With DFT (r2SCAN), we obtain for Mg$_{2}$B$_{24}$C (P-4n2) (T/K = 600) a cubic anharmonic force as a percentage of the harmonic force at classical thermal displacements of 17, a four-phonon share of heat-carrying phonon scattering in per cent of 11 and a percentage contribution of tunneling to thermal conductivity of 24. With DFT (r2SCAN), we obtain for otavite (CdCO3) (R-3c) (at 300 K) a cubic anharmonic force as a percentage of the harmonic force at classical thermal displacements of 14, a four-phonon share of heat-carrying phonon scattering in per cent of 17 and a percentage contribution of tunneling to thermal conductivity of 7. With rVV10, we obtain for a free-standing 2D crystal of VCl$_{3}$ (P-31m) (1 layer thick) a cleaving energy of 0.27 J/m2. With DFT (r2SCAN), we obtain for CuAu$_{6}$Zn$_{5}$ (Cmmm) a Cu 3d PDOS at E$_{F}$ (states/eV/Cu atom) of 0.088, an Au 5d PDOS at E$_{F}$ (states/eV/Au atom) of 0.056 and a Zn 3d PDOS at E$_{F}$ (states/eV/Zn atom) of 0.005. Calculations on Cr3Rh7 (Amm2) with DFT (r2SCAN) (remark: the magnetic order is undecided) yield a maximum local magnetic moment of 2.58 μ_B, a magnetization of 0.11 T, a modulus of the electron spin polarization P(E$_{F}$) of 2 % and a lowest energy among non-FM spin configurations, referenced to FM of -81 meV per magnetic atom. Calculations on rhombohedral LaAlO$_{3}$ (R-3c) (-1% axial strain in the [11-20] direction) with PET-MAD-S 1.6 (machine-learned potential) yield an average volume per atom of 10.7 Å3/atom. As measured, unstrained LaAlO3 (R-3c) has a volume of 11.05 Å³/atom (diffraction). Calculations on CoIr$_{2}$Te$_{6}$ (C2/m) with DFT (r2SCAN) yield an avg. spin mag. moment per Co (own + induced) of 0.60 μ_B. With DFT (PBEsol), we obtain for ScAs (P6$_{3}$/mmc) (at the lattice parameters of ScSb) an average DOS within approximately ±0.2 eV of the Fermi level of 0.191 states/eV per atom, an avg. Fermi velocity v$_{F}$ of 4.098 10⁵ m/s, a G$_{Hill}$ of 35.67 GPa, an E$_{Hill}$ of 80.21 GPa, an elastic modulus C$_{11}$ of 78.63 GPa and an elastic modulus C$_{12}$ of 13.98 GPa. With r2SCAN+rVV10, we obtain for C10H7N3S2 (P21/m) a hole mass along the b-axis of 3.7 mₑ and a hole mass 6° off the ab-plane normal of 38 mₑ. Calculations on ZrRu$_{2}$ in contact with AlN(000-1) with DFT (r2SCAN) yield an interface energy of 1.92 J/m2. With revPBE0, we obtain for C$_{6}$H$_{5}$ClN$_{2}$O$_{2}$ (Pc) (under an applied pressure of 1.5 GPa) a calculated VBM–CBM gap of 2.77 eV. With r2SCAN+rVV10, we obtain for Cs3AuH4 (Imm2) an energy above the convex hull of 55 meV/atom, an E$_{coh}$ of 2.19 eV atom⁻¹, a mass density of 5.25 g/cm^3 and a formation enthalpy with spin-orbit coupling of -0.261 eV atom⁻¹. Calculations on ordered Hg$_{0.5}$Cd$_{0.5}$Te (Pbam) with a fit to the RPA's screening (on r2SCAN's bands) yield an inverse screening length of 1.15 Å⁻¹. With r2SCAN+rVV10, we obtain for Sr$_{3}$BiS$_{4}$ (I4/mmm) an unscreened free-electron (Drude) plasma energy of 4.11 eV, a lowest bare plasma energy over all polarisations of 0.13 eV, a lowest plasmon energy ħω_pl of 2.23 eV, a width Δ(ħω) of the transparency band above the plasmon of 0.91 eV, a solar absorptance of an opaque sample of 49 % and a light transmittance τ$_{v}$ of a 10 nm layer of 96 %. Calculations on c-BN(110)/cubic PbSe(110) with r2SCAN+rVV10 yield an interfacial work of separation of 0.47 J/m2, a minimum distance across the interface d$_{min}$ of 2.40 Å and an interfacial dipole shift of 0.83 eV. Calculations on SrGeOS (Pbcm) with r2SCAN shifted to the HSE06 gap yield a threshold energy for direct absorption of 1 per micrometer of 3.45 eV, a calculated E$_{onset}$ − E$_{g}$ of 0.40 eV, a threshold energy for direct absorption of 10 per micrometer of 3.92 eV, a direct optical absorption coefficient α at λ = 589 nm of 0.00 per μm and a limiting efficiency of a 0.5-micrometre-thick solar cell based on the direct absorption spectrum of 1.4 %. Calculations on Ru$_{2}$B$_{3}$ (P6$_{3}$/mmc) with DFT (r2SCAN) yield an a-axis thermal pressure coefficient at room temperature of 4.2 MPa/K, a compressive thermal stress along b per unit temperature rise in a fixed cell at room temperature of 4.2 MPa/K and a c-axis thermal pressure coefficient at room temperature of 5.0 MPa/K. Calculations on strontium substituting for silver (Sr$_{\mathrm{Ag}}$) in AgZn$_{2}$InTe$_{4}$ (I-42m) with r2SCAN+rVV10 with HSE06 band edges yield a (−1/+1) transition level above the valence band of 1.32 eV and a (−1/+1) transition level below the conduction band of 0.21 eV. With AM05, we obtain for BaGa2Se4 (Cccm) (remark: doubtful: it includes the strain energy of another functional's geometry) a ΔH$_{f}$ of -1.17 eV atom⁻¹. With r2SCAN+U, we obtain for SnMo5O8 (P21/c) an energy above the convex hull of 259 meV/atom, a mass density of 6.57 g/cm^3 and a formation enthalpy with spin-orbit coupling of -1.563 eV atom⁻¹. With r2SCAN+U+rVV10, we obtain for Mo$_{3}$SeBr$_{7}$ (P3m1) a V$_{zz}$(Mo) of -1.26 ×10²¹ V/m², an asymmetry parameter η of the Mo EFG tensor of 0.54, an absolute value of the nuclear quadrupole coupling constant of molybdenum of 0.673 MHz, a highest Mo NQR frequency of 0.192 MHz, a V$_{zz}$(Se) of -8.17 ×10²¹ V/m² and an asymmetry parameter η of the Se EFG tensor of 0.00. With r2SCAN+rVV10, we obtain for Ga4BiAs3 (Amm2) an average self-force constant of Ga of 139 N/m, an average self-force constant of Bi of 178 N/m and an average self-force constant of As of 160 N/m. Calculations on Nb2RuCo3 (R-3m) with MACE-MPA-0 (machine-learned potential) yield an average volume per atom of 13.4 Å3/atom. Calculations on Ti$_{2}$MoSn(001) (P4/mmm) (Ti termination above Mo) with DFT (r2SCAN) yield a work function φ of 3.52 eV. With r2SCANh, we obtain for spinel Sn3N4 (Fd-3m) an average volume per atom of 13.0 Å3/atom. Calculations on Ni$_{2}$IrSe$_{6}$ (C2/m) with r2SCAN+rVV10 yield an occupation n_3d per Ni atom of 8.6, an E$_{F}$-referenced center of mass of the occupied Ni 3d partial DOS of -2.74 eV, an occupation n_5d per Ir atom of 7.6, an E$_{F}$-referenced center of mass of the occupied Ir 5d partial DOS of -2.87 eV, an occupation n_4p per Se atom of 4.3 and an E$_{F}$-referenced center of mass of the occupied Se 4p partial DOS of -3.69 eV. With DFT (r2SCAN), we obtain for Th$_{2}$In (I4/mcm) a ΔH$_{f}$ of -0.28 eV atom⁻¹. With r2SCAN+rVV10 with HSE06 band edges, we obtain for the cubic GaP(110)/orthorhombic Ca$_{2}$SnO$_{4}$(101) heterojunction a ΔE$_{v}$ (GaP relative to Ca$_{2}$SnO$_{4}$) of 2.14 eV and a ΔE$_{c}$ (GaP relative to Ca$_{2}$SnO$_{4}$) of -0.119 eV. With hybrid DFT (HSE06), we obtain for Pb$_{4}$BiO$_{4}$(PO$_{4}$) (P-1) a calculated VBM–CBM gap of 3.49 eV. With DFT (r2SCAN), we obtain for La$_{3}$BeSbS$_{7}$ (P6$_{3}$) (T/K = 300) a κ$_{ph}$ of 1.2 W/(m K), a lattice thermal conductivity κ$_{l}$ in the absence of isotopic disorder of 1.2 W/(m K), a phonon thermal conductivity for a grain size of 100 nm of 0.91 W/(m K), a phonon thermal diffusivity D$_{ph}$ of 0.74 mm²/s, a constant-volume heat capacity of 1.58 MJ/(m³ K) and an anharmonic linewidth/frequency (heat-capacity-weighted, %) of 2.4. Calculations on Ni$_{2}$PtP (Cmcm) with DFT (r2SCAN) yield a product of resistivity and electron mean free path along the least favourable axis of 19.0 ×10⁻¹⁶ Ω m². With r2SCAN+U, we obtain for Sr$_{2}$MnSi$_{2}$O$_{7}$ (P-42$_{1}$m) a (s$_{11}$ + s$_{12}$) at T = 0 K of 5.65 1/TPa, an elastic compliance constant s$_{13}$ at T = 0 K of -2.32 1/TPa and an elastic compliance constant s$_{33}$ at T = 0 K of 9.28 1/TPa.